compound, space group, system, method, remark, result, expt.
TiMo3Ga2C2, P3m1, -, r²SCAN, -, interband ε2 (3 eV) 17; interband ε2 (5 eV) 11, -
orthorhombic SiSe2, #72, B replacing Si (BSi), HSE06, -, zero phonon line (electron capture at charge 0) 1.90 eV; relaxation energy (electron capture at charge 0) 0.12 eV; emission peak if radiative (electron capture at charge 0) 1.78 eV; emission width at 300 K (electron capture at charge 0) 0.19 eV, -
In3GaO6, #36, -, r²SCAN, -, largest Pockels coefficient 2.47 pm/V; largest n3r 23.0 pm/V; largest n3r over the permittivity along the field 1.66 pm/V, -
Eu3BiV4O16, #21, -, r²SCAN, -, "sizes of spin moments (with spin-orbit coupling, Eu) 5.91 μB; net spin moment (with spin-orbit coupling) 17.93 μB per formula unit", -
VOCl, #59, -, r2SCAN+rVV10, -, exfoliation energy 14.9 meV/Å², -
Li2CdNiF6, #146, -, r2SCAN+U, -, other spins edge below the valence band top 0.06 eV; other spins edge above the conduction band bottom 0.07 eV, -
NiPd4Cu, #123, -, r2SCAN with spin–orbit coupling, -, spin magnetisation 0.27 T, -
C4H6CuO6, #14, -, r2SCAN+rVV10, -, other spins edge below the valence band top 0.08 eV; other spins edge above the conduction band bottom 2.78 eV, -
Ti5CuGa3, #193, -, r²SCAN, -, resistivity times mean free path along worst axis 40.8 ×10⁻¹⁶ Ω m², -
C19H17NS, #2, -, r2SCAN+rVV10 shifted to the HSE06 gap, -, refractive index at long wavelengths 1.81; electronic permittivity 3.27; refractive index at 589 nm 1.85; birefringence at long wavelengths 0.133; birefringence at 589 nm 0.149; Abbe number 25, -
HgCd2Te3, #36, -, r2SCAN with spin–orbit coupling, "The undoped crystal's own electrons and holes change the coefficient by 10 μV/K or more up to 10¹⁸ per cm³ at 600 K and up to 10¹⁹ at 900 K, and the second set's often at heavier doping and lower temperature too. Those values, of which some even have their sign reversed, hang on the gap, and on giving electrons and holes the same relaxation time. r2SCAN usually makes a gap too narrow. HSE06 gives these bands a gap of 0.76 eV", undoped carriers of each sign (300 K) 3.4e+14 per cm³; undoped carriers of each sign (600 K) 8.9e+16 per cm³; undoped carriers of each sign (900 K) 7.7e+17 per cm³, -
InP2S6, #146, -, r2SCAN+rVV10, -, nearest neighbours (P–S) 2.01 Å; nearest neighbours (In–S) 2.64 Å, -
Ba2AgZn4Si3, #115, -, r²SCAN, -, energy of formation -0.29 eV/atom, -
HoIr, #221, -, r²SCAN, -, absorption of a small sphere in water (400 to 700 nm) 25 μm²/μm³; absorption of a small sphere in water (700 to 1350 nm) 3.9 μm²/μm³, -
Ba2CdO2I2, #12, -, r2SCAN+rVV10, -, hole mass (at 13° from [10−1]) 2.5 m_e; hole mass (along b) 2.7 m_e; hole mass (at 13° from [101]) 4.7 m_e, -
CoCu2, #164, (0001) in-plane biaxial strain of +1.5%, PBEsol, -, "orbital moment of the most magnetic element 0.072 μB; energy relative to the unstrained cell 5.622 meV/atom; mean in-plane stress, positive in tension 5.372 GPa", -
Cs2Li2GeO4, #2, -, r²SCAN, -, volume 16.7 Å³/atom, volume = 16.72 Å³/atom (diffraction)
MgTi2S4, C2/m, -, r²SCAN, -, mean field temperature 681 K; Curie Weiss temperature 681 K, -
Ag6AuZn5, #71, -, r²SCAN, -, reflectance (450 nm) 67 %; reflectance (550 nm) 70 %; reflectance (633 nm) 82 %; reflectance (650 nm) 85 %, -
Tm3Y2Pt4, #14, -, r²SCAN, -, volume 22.3 Å³/atom, -
CaPt2, #194, Cu at infinite dilution, r²SCAN, it replaces Pt; with a chemical potential of -0.75 eV for the replaced atom, heat of solution from its element -0.12 eV, -
Pd3Au3Zn2, #189, -, r²SCAN, -, unscreened plasma energy of free electrons 6.34 eV; plasmonic quality −ε1/ε2 at 633 nm 0.33; sunlight absorbed by an opaque piece 34 %; daylight through a 10 nm film 29 %; width of hyperbolic range 0.00 eV; mean interband ε2 from 800 to 2500 nm 26, -
amorphous Be0.5Si0.5O1.09N0.27/monolayer MoS2 interface, -, -, dielectric-dependent PBE0, a learned potential made the glass; this method failed its lab check, calculated insulator gap 7.397 eV, -
Y4RuPd2, #166, -, r²SCAN, -, wavelength (dip in reflectance) 570 nm; reflectance (dip in reflectance) 44 %, -
KPb2CeSe4, #10, -, r2SCAN+rVV10, -, energy above hull 62 meV/atom; cohesive energy 4.07 eV/atom; density 6.38 g/cm³; formation energy with spin-orbit coupling -1.208 eV/atom, -
Na2PbNpF8, Pmmm, -, r2SCAN+U, -, net moment 0.25 μB/atom, -
Nb(110) on ZrO2(001) (tetragonal zirconia structure), -, -, r2SCAN+rVV10, this method failed a lab check: a work of adhesion's change between two substrates, work of separation 2.57 J/m²; work of adhesion (at most twice the metal's surface energy) 2.57 J/m²; contact angle 88 degrees, -
Sc2OsAu, Fm-3m, -, r²SCAN, -, net moment 0.00 μB/atom, -
melt-quenched amorphous Al0.65Hf0.19Ti0.16O1.675, -, -, r2SCAN+rVV10, a learned potential made the glass, density 4.81 g/cm³, -
MoAs2, Cmc21, -, AM05, -, density of states within about 0.2 eV of the Fermi level 0.205 states/eV per atom, -
Sn2Ge3Si14, C2221, -, r2SCAN+rVV10, -, energy of formation 0.05 eV/atom, -
Ca4CuAuN2, #38, -, r²SCAN, -, interband ε2 (3 eV) 6.4; interband ε2 (5 eV) 3.3, -